Simulation summary

| Compound | Symmetry | Case | Functional | Result | measured |
|---|---|---|---|---|---|
| cubic BiPd4Sb12 | Im-3, cubic | temperature: 30 | PET-MAD, anharmonic (SCPH), on a structure that the potential relaxed and DFT didn't | S_vib (30 K, SCPH, MLIP) 88 J/(mol K); SCPH stabilisation temperature with a machine-learned force field 60 K | - |
| tetragonal platinum(II) sulfide (PtS) | P4_2/mmc, tetragonal | at a pressure of 7.5 GPa | PET-OMAD-S (machine-learned potential) | entropy at 298.15 K 57.42 J/(mol K) | PtS (cooperite, P42/mmc) at ambient pressure: standard entropy = 13.16 cal/(mol K) (298.15 K) |
| silicon-I (Si) | - | at a pressure of 4 GPa | PBE | Grüneisen coefficient at a temperature of 300 K 0.316; C_P(T = 300 K) 19.71 J/(mol K); entropy at 298.15 K 19.19 J/(mol K) | Si (Fd-3m) at ambient pressure: Grüneisen parameter = 0.44 (single crystal, 300 K), standard entropy = 18.8 J/(mol K) (298.15 K, evaluated compilation); Si (diamond, Fd-3m) at ambient pressure: heat capacity = 20 J/(mol K) (300 K) |
| cubic In3BN4 | P-43m, cubic | - | PET-OMAD-S (machine-learned potential) | linear CTE α_avg (300 K) 4.619 10⁻⁶/K; Grüneisen coefficient at a temperature of 300 K 0.988; C_P(T = 300 K) 143.52 J/(mol K); entropy at 298.15 K 144.56 J/(mol K) | - |
| Rb2CuRhCl6 | Fm-3m | - | PBEsol, harmonic | edge ratio ν_high/ν_low of the lowest-frequency vibrational band gap calculated with PBEsol (1 if no gap opens) 1.41; PBEsol zero-point energy 24.0 meV/atom; vibrational contribution to the entropy at T = 298 K from DFT-PBEsol 413 J/(mol K) | - |
| cubic barium chloride (BaCl2) | Fm-3m, cubic | - | PBEsol | minimum optical phonon frequency ω_min at the Γ point (imaginary modes negative) 130.7 1/cm; linear CTE α_avg (300 K) 21.88 10⁻⁶/K; Grüneisen coefficient at a temperature of 300 K 1.749; C_P(T = 300 K) 74.97 J/(mol K); entropy at 298.15 K 122.37 J/(mol K) | BaCl2 (Pnma): heat capacity = 75.14 J/(mol K), standard entropy = 123.7 J/(mol K) (298.15 K, evaluated compilation) |
| half-Heusler SnAuSc | - | - | PET-OMAD-S (machine-learned potential) | minimum optical phonon frequency ω_min at the Γ point (imaginary modes negative) 150.7 1/cm; linear CTE α_avg (300 K) 11.18 10⁻⁶/K; Grüneisen coefficient at a temperature of 300 K 1.771; C_P(T = 300 K) 72.75 J/(mol K); entropy at 298.15 K 111.78 J/(mol K) | - |
| tetragonal CdCuCsSe2 | I-4m2, tetragonal | element: Cu | PET-MAD, harmonic, on a structure that the potential relaxed and DFT didn't | upper-to-lower edge frequency ratio of the lowest phonon band gap (machine-learning potential, 1 if no gap) 1.36; vibrational zero-point energy calculated with a machine learning force field 16.6 meV/atom; vibrational entropy at 298 K by a learned potential 252.5 J/(mol K); average vibrational frequency of Cu from a machine-learning potential 52 1/cm; average Cu force constant (MLIP) 12 N/m; 1D u_rms (Cu, 0 K, ML potential) 0.0756 Å | - |